{"compound": "LaRb₃Sb₂O₈", "space_group": "P-3m1, No. 164", "method": "DFT-r2SCAN", "theoretical Eg [eV]": 3.55}
{"compound": "3R-WS₂", "space_group": "R3m, No. 160", "method": "GFN1-xTB (tight binding)", "remark": "doubtful: it relaxed to a cell whose proportions differ from the given one's by over 8%", "theoretical Eg [eV]": 1.83, "experiment": "optical gap 2.07 eV (3R)"}
{"compound": "SnRhCoSc", "space_group": "F-43m, No. 216", "method": "DFT-r2SCAN", "largest magnetic moment from the spin density integrated over an atomic sphere [Bohr magnetons]": 1.53}
{"compound": "BaCaGa2Si2", "space_group": "P63/mmc", "method": "DFT-r2SCAN", "ε2^inter(0.5 eV)": 14, "ε2^inter(0.75 eV)": 14, "ε2^inter(1 eV)": 18, "ε2^inter(1.25 eV)": 10, "ε2^inter(1.5 eV)": 7.5, "ε2^inter(2 eV)": 13}
{"compound": "RhAgSe₄", "space_group": "P2/m, No. 10", "method": "DFT-r2SCAN", "rigidity modulus [GPa]": 30.7, "Young's modulus [GPa]": 75.7, "Poisson ratio (ν)": 0.23, "mass density [g/cm3]": 6.65, "bulk modulus −V(∂P/∂V) [GPa]": 44.3, "universal anisotropy index A^U": 0.89}
{"compound": "MgGeTe₂", "space_group": "R-3m, No. 166", "system": "arsenic incorporated on the germanium sublattice, at the defect's most favorable μ limit", "method": "r2SCAN+rVV10 with HSE06 band edges", "defect formation energy ΔHD,q (q = +1, EF = EV) [eV]": 0.38, "defect formation energy ΔHD,q (q = -1, EF = EV) [eV]": 1.25}
{"compound": "Zr₂Hf₁₄C₉", "space_group": "R-3m, No. 166", "method": "DFT-r2SCAN", "formation energy per atom [eV/atom]": -0.81}
{"compound": "Sc2Sn3Bi", "space_group": "I41/amd", "system": "119Sn Mössbauer spectrum", "method": "DFT-r2SCAN", "average isomer shift relative to CaSnO₃ or SnO₂ [mm/s]": 2.23}
{"compound": "BaRu4Sb12", "space_group": "Im-3", "method": "DFT-r2SCAN", "5p orbital population per Sb atom (occupied states)": 3.3, "normalized first moment of the occupied Sb 5p projected density of states about EF [eV]": -2.68}
{"compound": "rock-salt RbF", "space_group": "Fm-3m, No. 225", "method": "DFT-HSE06", "volume [Å³/atom]": 23.1, "experiment": "volume 22.43 Å³/atom (diffraction)"}
{"compound": "Al₂CuIr₂CoTi₂", "space_group": "P-4m2, No. 115", "method": "DFT-r2SCAN", "D(EF) [per eV per atom]": 0.55}
{"compound": "MgRh2ZnGa2", "space_group": "P-3m1", "method": "DFT-r2SCAN", "rigidity modulus [GPa]": 39.9, "Young's modulus [GPa]": 109, "Poisson ratio (ν)": 0.37, "mass density [g/cm3]": 8.38, "bulk modulus −V(∂P/∂V) [GPa]": 135, "universal anisotropy index A^U": 6.0}
{"compound": "Ta₂AgS₄", "space_group": "P3m1, No. 156", "method": "r2SCAN+rVV10", "PDOS(EF) of silver 4d orbitals per eV per atom of Ag": 0.020, "PDOS(EF) of tantalum 5d orbitals per eV per atom of Ta": 0.90, "PDOS(EF) of sulfur 3p orbitals per eV per atom of S": 0.12}
{"compound": "a-Al–Mg–O (28.6 at.% Al, 14.3 at.% Mg and 57.1 at.% O)", "system": "holes trapped by the film itself, mean of the individual site values", "method": "DFT-r2SCAN", "remark": "the same calculation in HSE06 failed its lab check; a learned potential made the glass", "(+/2+) CTL above the VBM [eV]": -0.35, "(0/+) CTL above the VBM [eV]": -0.02, "(0/2+) CTL above the VBM [eV]": -0.19}
{"compound": "Pt₂KS₃", "space_group": "R-3m, No. 166", "system": "vacant platinum site, Wyckoff 9e, fractional coordinates (0.5, 0, 0), defect formation energy minimized over allowed chemical potentials", "method": "r2SCAN with HSE06 band edges", "remark": "further charges may be stable", "formation energy with the Fermi level at midgap [eV]": 1.32}
{"compound": "Ni₃Rh₄Ge", "space_group": "I4/mmm, No. 139", "method": "DFT-PBEsol", "remark": "without LO-TO splitting", "highest-frequency Γ mode without LO–TO splitting [cm⁻¹]": 269}
{"compound": "CeCoSi", "space_group": "P4/nmm", "method": "DFT-r2SCAN", "local magnetic moment on Ce [Bohr magnetons]": 0.88, "local magnetic moment on Co [Bohr magnetons]": -0.87, "experiment": "ordered moment 0.37 μB (for Ce, at 1.7 K, by neutron diffraction, on a powder)"}
{"compound": "RhAsS", "space_group": "Pca2₁, No. 29", "system": "hole transport", "method": "r2SCAN+SOC", "remark": "The undoped crystal's own electrons and holes change the coefficient by 10 μV/K or more up to 10¹⁸ per cm³ at 900 K, and the second set's often at heavier doping and lower temperature too. Those values hang on the gap, and on giving electrons and holes the same relaxation time. r2SCAN usually makes a gap too narrow. HSE06 gives these bands a gap of 1.83 eV", "(PF/τ)_max (300 K) [×10¹⁰ W/(m K² s)]": 25, "(PF/τ)_max (600 K) [×10¹⁰ W/(m K² s)]": 63, "(PF/τ)_max (900 K) [×10¹⁰ W/(m K² s)]": 92}
{"compound": "GaCuNiMn", "space_group": "F-43m, No. 216", "method": "DFT-r2SCAN", "total magnetic moment per atom [μB per atom]": 0.95}
{"compound": "PdCaSr", "space_group": "P2₁/c, No. 14", "method": "DFT-r2SCAN", "theoretical Eg [eV]": 0.00}
{"compound": "CdP₂(100) with a TiS₃(101) overlayer", "method": "r2SCAN+rVV10", "ideal work of separation [J m⁻²]": 0.409, "closest atomic contact across the interface [angstrom]": 2.65, "interfacial dipole shift [eV]": 0.241}
{"compound": "Al₂Te₃", "space_group": "I4₁md, No. 109", "method": "DFT-HSE06", "theoretical Eg [eV]": 2.31, "experiment": "Al2Te3 (phase not stated): band gap 2.5 eV"}
{"compound": "ordered CsNa₀.₅Li₀.₅ZnO₂", "space_group": "Cm, No. 8", "method": "MACE-MPA-0 (machine-learned potential)", "wavenumber of the lowest-lying optical phonon at the Brillouin zone centre (negative if imaginary) [cm⁻¹]": 27.66}
{"compound": "Ir₂PuSi₂", "space_group": "P4/nmm, No. 129", "method": "DFT-r2SCAN", "elastic stiffness constant C11 [GPa]": 280, "elastic stiffness constant C12 [GPa]": 140, "elastic stiffness constant C13 [GPa]": 140, "elastic stiffness constant C33 [GPa]": 291, "elastic stiffness constant C44 [GPa]": 70.4, "elastic stiffness constant C66 [GPa]": 69.3}
{"compound": "Bi₂Sb₂S₃", "space_group": "R-3m, No. 166", "method": "HSE06+SOC", "intrinsic a-axis thermopower at 300 K [uV/K]": -25, "intrinsic a-axis thermopower at 600 K [uV/K]": -22, "intrinsic a-axis thermopower at 900 K [uV/K]": -33, "Seebeck coefficient Sc of the undoped material at 600 K [uV/K]": -16, "Seebeck coefficient Sc of the undoped material at 900 K [uV/K]": -48}
{"compound": "CuRh₅W₄", "space_group": "Pmmm, No. 47", "method": "DFT-r2SCAN", "Cu-site Vzz [×10²¹ V/m²]": 2.13, "EFG asymmetry (Cu)": 0.33, "magnitude of the Cu quadrupole coupling constant [MHz]": 11.3, "highest ν_NQR(Cu) [MHz]": 5.76}
{"compound": "Cu₃PtTi₈", "space_group": "P4/mmm, No. 123", "method": "DFT-r2SCAN", "D(EF) [per eV per atom]": 0.42}
{"compound": "Ag₂B", "space_group": "P6₃/mmc, No. 194", "method": "optPBE-vdW", "DOS within ~0.2 eV of EF [states/eV per atom]": 0.371}
{"compound": "Zn₈NbZr₂Sc", "space_group": "R3m, No. 160", "method": "DFT-r2SCAN", "(ρλ)_max (worst transport axis) [×10⁻¹⁶ Ω m²]": 34.7}
{"compound": "Ag₃SeO₄F", "space_group": "P-43m, No. 215", "method": "DFT-r2SCAN", "Ag-site Vzz [×10²¹ V/m²]": -0.46, "EFG asymmetry (Ag)": 0.00, "Se-site Vzz [×10²¹ V/m²]": 0.00, "O-site Vzz [×10²¹ V/m²]": 16.8, "EFG asymmetry (O)": 0.00, "magnitude of the O quadrupole coupling constant [MHz]": 10.4}
{"compound": "NbLiO₃", "space_group": "Amm2, No. 38", "method": "DFT-r2SCAN", "minimum Nb–O interatomic distance [angstrom]": 1.79, "minimum Li–O interatomic distance [angstrom]": 2.02}
{"compound": "NaH3ZnO3", "space_group": "P42bc", "system": "(100) surface, 10.7 Å film", "method": "DFT-HSE06", "extent of the slab's atomic coordinates along the surface normal [angstrom]": 9.709, "minimum distance between any two atoms [angstrom]": 0.957}